{"compound": "VTi2Sb", "space_group": "P42/mmc, #131", "system": "nonmagnetic calculation", "method": "DFT (r2SCAN)", "mass density [g/cm³]": 6.73, "atomisation energy per atom [eV per atom]": 4.48, "DOS(EF) [per eV per atom]": 1.61}
{"compound": "Mo3Ti2Si3", "space_group": "Cmcm, #63", "method": "r2SCAN+rVV10", "degree of current spin polarization (negative when minority-spin dominated) [%]": 0.0, "Fermi speed [10⁵ m/s]": 2.88, "minimum plasma frequency over all directions [eV]": 2.56, "ρλ product [10⁻¹⁶ Ω m²]": 14.9, "ρ0λ along the optimal transport axis [10⁻¹⁶ Ω m²]": 9.3, "ρ0λ along the worst transport axis [10⁻¹⁶ Ω m²]": 22.3}
{"compound": "LiCr2O4", "space_group": "Pmc21", "method": "r2SCAN+U", "mass density [g/cm³]": 4.36, "formation energy ΔEcp relative to the most competing phases [meV per atom]": 11}
{"compound": "SbIF2", "space_group": "Cm, #8", "method": "rev-vdW-DF2", "net magnetic moment μ [μ_B/atom]": 0.00}
{"compound": "BeTaB4", "space_group": "Cmmm, #65", "method": "DFT (r2SCAN)", "mass density [g/cm³]": 8.01, "atomisation energy per atom [eV per atom]": 6.29, "DOS(EF) [per eV per atom]": 0.19}
{"compound": "L10 ZnPt", "method": "DFT-PBE", "ab-plane ρ × λ [10⁻¹⁶ Ω m²]": 12.56, "out-of-plane (c-axis) ρλ product [10⁻¹⁶ Ω m²]": 7.748}
{"compound": "MnNbB", "space_group": "Cmcm, #63", "method": "DFT (r2SCAN)", "atomic volume [Å^3/atom]": 12.4}
{"compound": "VNiB2", "space_group": "Pmma", "method": "DFT-PBE", "mass density [g/cm³]": 6.28, "atomisation energy per atom [eV per atom]": 6.11, "DOS(EF) [per eV per atom]": 0.55}
{"compound": "AlFe2CrB4", "space_group": "Pmmm, #47", "method": "DFT-PBEsol", "calculated band gap [eV]": 0.00}
{"compound": "blue gold (In2Au)", "system": "under biaxial strain of -3% in the (001) plane", "method": "DFT (r2SCAN)", "room-temperature resistivity [uOhm cm]": 6.9, "expt.": "unstrained In2Au (Fm-3m): resistivity 8 μΩ cm (295 K, quoted from Jan et al.)"}
{"compound": "K3AlO3", "space_group": "C2/m", "method": "DFT (r2SCAN)", "formation enthalpy [eV per atom]": -2.17}
{"compound": "Hf3Pd2CuAl3", "space_group": "P-62m", "method": "DFT (r2SCAN)", "atomic volume [Å^3/atom]": 16.9}
{"compound": "ZrMnRbF7", "space_group": "Cmcm, #63", "method": "DFT-PBE", "mass density [g/cm³]": 3.84, "formation energy ΔEcp relative to the most competing phases [meV per atom]": -6, "atomisation energy per atom [eV per atom]": 5.08}
{"compound": "K2NiCoF6", "space_group": "P4/mmm", "method": "DFT-PBE", "mass density [g/cm³]": 3.77, "formation energy ΔEcp relative to the most competing phases [meV per atom]": 0, "atomisation energy per atom [eV per atom]": 4.05}
{"compound": "Sn2PdNb4Si", "space_group": "I4/mcm, #140", "method": "DFT (r2SCAN)", "mass density [g/cm³]": 8.69, "formation energy ΔEcp relative to the most competing phases [meV per atom]": 31, "atomisation energy per atom [eV per atom]": 5.57, "DOS(EF) [per eV per atom]": 0.51}
{"compound": "tetragonal BaO2", "space_group": "I4/mmm, #139", "method": "DFT-PBE", "calculated direct gap Eg,dir [eV]": 2.336}
{"compound": "rock-salt SrSe", "method": "r2SCAN+D3(BJ)", "atomic volume [Å^3/atom]": 30.4, "expt.": "volume 30.23 Å³/atom (diffraction)"}
{"compound": "WSrK2O5", "space_group": "P4/nmm, #129", "method": "DFT (r2SCAN)", "mass density [g/cm³]": 4.76, "formation energy ΔEcp relative to the most competing phases [meV per atom]": 49, "atomisation energy per atom [eV per atom]": 5.31}
{"compound": "zinc-blende AlP", "space_group": "F-43m, #216", "system": "under uniaxial strain of +2% in the [111] direction", "method": "HSE06@PBE", "calculated direct gap Eg,dir [eV]": 3.926, "expt.": "unstrained AlP (zincblende, F-43m): smallest direct gap 3.62 eV (298 K)"}
{"compound": "VNaTeO6", "space_group": "P3, #143", "method": "DFT (r2SCAN)", "B0 [GPa]": 65}
{"compound": "KBOS", "space_group": "Cc, #9", "method": "r2SCAN+rVV10", "mass density [g/cm³]": 2.00, "atomisation energy per atom [eV per atom]": 5.07}
{"compound": "Tl2Sr", "space_group": "P63/mmc, #194", "method": "PBEsol with the coupling to phonons", "Sommerfeld constant γ [mJ/(mol K²)]": 2.55}
{"compound": "InB3P4", "space_group": "P-4m2, #115", "method": "DFT-PBEsol", "formation enthalpy [eV per atom]": -0.12}
{"compound": "Bi2Br5Cl", "system": "freestanding sheet", "method": "WC", "remark": "doubtful", "E_vac − E_VBM [eV]": 7.36}